{"formula": "Mg2TiO4 (alloy, Fd-3m, Z = 8, X-ray diffraction)", "source": "experimental", "unit-cell volume [Å³]": 604.3}
{"formula": "EuIr2B2 (Fddd, Z = 8, diffraction)", "source": "experimental", "unit-cell volume [Å³]": 599.6}